cadmium tetraphosphide in P21/c
functional: PBE0
calculated bandgap energy: 1.65 eV
measured: band gap = 0.91 eV